Experimentally, unstrained AlN (wurtzite, P63mc) has a band gap of 6.2 eV (300 K, direct). At the GW (G₀W₀@PBE) level, wurtzite AlN [P63mc] (+1.5% biaxial strain in the (0001) plane) shows a calculated band gap of 5.47 eV. At the r²SCANh level, orthorhombic La<sub>3</sub>BN<sub>4</sub> [Pnma] shows a net moment of 0.00 μB/atom. At the GW (G₀W₀@PBE) level, trigonal InGaAlAs<sub>3</sub> [P3m1] shows a calculated band gap of 0.90 eV. At the DFT-r2SCAN level, orthorhombic Mn<sub>3</sub>NiZnGa [Amm2] shows a density of 7.23 g/cm³, an energy above competing phases of 35 meV/atom, a cohesive energy of 3.30 eV/atom and a states at Fermi level of 0.40 per eV per atom. At the DFT-PBEsol level, hexagonal Hf<sub>2</sub>MoB<sub>6</sub> [P6/mmm] shows a density of 10.23 g/cm³ and a states at Fermi level of 0.44 per eV per atom. When V3B4 (Immm) is measured, the density is 5.44 g/cm³ (D7b, orthorhombic, calculated from the unit cell). According to DFT-r2SCAN, orthorhombic V<sub>3</sub>B<sub>4</sub> [Immm] has a density of 5.51 g/cm³, a cohesive energy of 6.42 eV/atom and a states at Fermi level of 0.38 per eV per atom. At the DFT-r2SCAN level, monoclinic Li<sub>47</sub>N<sub>11</sub>Te<sub>7</sub> [Cm] shows a density of 2.76 g/cm³ and an energy above competing phases of 26 meV/atom. At the r²SCAN+D4 level, monoclinic LiLu<sub>2</sub>CuSe<sub>4</sub> [P2<sub>1</sub>/m] shows a net moment of 0.00 μB/atom. As measured, CaZn2As2 (P-3m1) has a density of 5.06 g/cm³ (CaAl2Si2 type, X-ray density, X-ray diffraction) and a = 4.162, c = 7.01 Å (CaAl2Si2 type, X-ray diffraction). At the DFT-PBEsol level, trigonal CaZn<sub>2</sub>As<sub>2</sub> [P-3m1] shows a density of 5.246 g/cm³, a mean distance to the nearest neighbour of 2.596 Å, a lattice constant a of 4.121 Å, a lattice constant c of 6.901 Å and a mean distance from the As site to its 4 nearest neighbours of 2.523 Å. At the DFT-HSE06 level, monoclinic Na<sub>7</sub>Lu<sub>3</sub>Ti<sub>2</sub>O<sub>12</sub> [P2] shows an energy of formation of -2.68 eV/atom. At the DFT-PBEsol level, B32 LiAl (+2% biaxial strain in the (001) plane) shows a volume of 16.0 Å³/atom. According to PET-OMat-S (machine-learned potential), VZrC2 [P-6m2] has a shear modulus (Hill average) of 63.15 GPa, a Young's modulus (Hill average) of 170.5 GPa, an elastic constant C11 of 246.3 GPa, an elastic constant C12 of 214.5 GPa, an elastic constant C13 of 84.98 GPa and an elastic constant C33 of 452.3 GPa. According to DFT-PBE, Th3P4-type Ti<sub>3</sub>N<sub>4</sub> has a density of 5.16 g/cm³, an energy above competing phases of 241 meV/atom and a cohesive energy of 6.51 eV/atom. According to r²SCAN+U, trigonal TlCo<sub>2</sub>Cl<sub>6</sub> [P-31m] has a largest atomic moment of 2.66 μB, a magnetisation of 0.29 T, a size of the spin polarisation at Fermi level of 8 % and a lead of parallel spins over the best other order of 9 meV per magnetic atom. According to PET-OMAD-S (machine-learned potential), hexagonal NiSb has a shear modulus (Hill average) of 53.09 GPa, a Young's modulus (Hill average) of 137.8 GPa, an elastic constant C11 of 174.6 GPa, an elastic constant C12 of 74.92 GPa, an elastic constant C13 of 87.91 GPa and an elastic constant C33 of 173.8 GPa. According to DFT-r2SCAN, tetragonal Li<sub>2</sub>Mn<sub>5</sub>Ga<sub>5</sub> [P4/mmm] has a density of 6.11 g/cm³, a cohesive energy of 3.01 eV/atom and a states at Fermi level of 0.33 per eV per atom. At the DFT-r2SCAN level, TaSbO4 [C2/c] shows a net moment of 0.00 μB/atom. According to DFT-r2SCAN, NaVS2 [R3m] has a largest atomic moment of 1.67 μB and a magnetisation of 0.00 T. At the DFT-r2SCAN level, CeCoZn [Pnma] shows a net moment of 0.00 μB/atom. As measured, CdTe (F-43m) has a Debye temperature of 162.7 K (single crystal, from elastic constants). As measured, CdTe (zincblende, F-43m) has a transverse speed of sound of 1.7 km/s (300 K). According to DFT-PBEsol, wurtzite CdTe has a transverse speed of sound in a polycrystal of 1.540 km/s and an elastic Debye temperature of 158.8 K. According to r²SCAN+rVV10, tetragonal UNBr [P4/nmm] has a net moment of 0.00 μB/atom. At the DFT (LDA) level, hcp Mg shows a density of states within about 0.2 eV of the Fermi level of 0.369 states/eV per atom and a mean Fermi velocity of 10.48 10⁵ m/s. At the PBEsol, Reuss's bound at 300 K level, orthorhombic Y<sub>3</sub>Tc [Pnma] shows a Reuss bulk modulus at 300 K by PBEsol of 61.7 GPa. According to HSE06@PBE, WTe2 [R3m] has a calculated smallest direct gap of 1.495 eV. At the DFT-r2SCAN level, monoclinic CoHBO<sub>3</sub> [Cc] shows a volume of 8.7 Å³/atom. At the PET-OMAD-S (machine-learned potential) level, SnZrSe4 [I-4] (remark: without LO-TO splitting) shows a top optical phonon of 267 cm-1. In experiments on SrO (Fm-3m) at ambient pressure, the highest zone-centre phonon is 224 cm⁻¹. According to DFT-PBEsol, rock-salt SrO [Fm-3m] (at 6 GPa) (remark: without LO-TO splitting) has a top optical phonon of 240 cm-1. At the Boltzmann equation in PET-MAD (on a structure that the potential relaxed and DFT didn't) level, rhombohedral TlYB<sub>2</sub>O<sub>6</sub> [R-3] (temperature: 300) shows a mean lattice thermal conductivity at 300 K by the Boltzmann equation in a learned potential of 6.00 W/(m K), a lattice thermal conductivity in its best direction at 300 K by the Boltzmann equation in a learned potential of 6.00 W/(m K), a lattice thermal conductivity in its worst direction at 300 K by the Boltzmann equation in a learned potential of 5.90 W/(m K), a ratio of the best direction's lattice thermal conductivity to the worst's at 300 K by the Boltzmann equation in a learned potential of 1.01, a mean lattice thermal conductivity with one isotope of each element at 300 K by the Boltzmann equation in a learned potential of 6.00 W/(m K) and a mean width of the phonons, as a share of their frequency, at 300 K by the Boltzmann equation in a learned potential of 1.7 %. At the DFT (LDA) level, trigonal InGa<sub>2</sub>AlSe<sub>4</sub> [P3m1] (-1% biaxial strain in the (0001) plane) shows a hole mass (harmonic mean over directions) of 0.271 m_e. According to DFT-PBE, tetragonal LuSiGeNbO<sub>8</sub> [I-4m2] has an energy of formation of -2.57 eV/atom. At the DFT-r2SCAN level, MgFeBeH6 [I-4] shows a density of 2.74 g/cm³, an energy above competing phases of 123 meV/atom and a cohesive energy of 2.76 eV/atom. At the DFT-HSE06 level, tetragonal ordered Li<sub>0.8</sub>Na<sub>0.2</sub>F [I4/mmm] (on the lattice of Li4AgF5) shows a calculated smallest direct gap of 9.092 eV.